Computed values

According to DFT-PBEsol, wurtzite BeO (space group P6₃mc, no. 186) has a Voigt–Reuss–Hill shear modulus of 154.1 GPa, an E_Hill of 373.8 GPa, a C11 of 435.7 GPa, a C12 of 125.5 GPa, a C13 of 89.22 GPa and a C33 of 474.7 GPa. In experiments on it, the shear modulus is 161.8 GPa (bromellite, ultrasonic), the Young's modulus is 345 GPa, the C11 is 470 GPa (bromellite, 298 K), the C12 is 125 GPa (from X-ray data), the C13 is 88.48 GPa (hexagonal, single crystal, 298 K) and the C33 is 491.6 GPa (wurtzite, 298 K, ultrasonic). At the DFT-r2SCAN level, Ti2Ta2Rh (space group I4/mmm) shows an unscreened Drude plasma frequency ħω_p of 5.33 eV, a smallest principal Drude plasma energy ħω_p of 2.95 eV, a lowest plasmon energy ħω_pl of 13.49 eV, a −ε′/ε″ (633 nm) of 0.33, an α_s (opaque sample) of 35 % and a fraction of daylight transmitted by a 10-nm-thick film of 22 %. At the DFT-r2SCAN level, HfOH₂ (space group Pmmn, no. 59) shows a ρ_calc of 10.38 g/cm^3, a cohesive energy of the solid of 5.12 eV atom⁻¹ and a density of states at the Fermi level of 0.01 per eV per atom. According to r2SCAN+rVV10, P4/nmm LaOBr(001) on Fm-3m Cu(100) (remark: this method missed its lab check) has an out-of-plane electronic dielectric constant of the film of 4.27.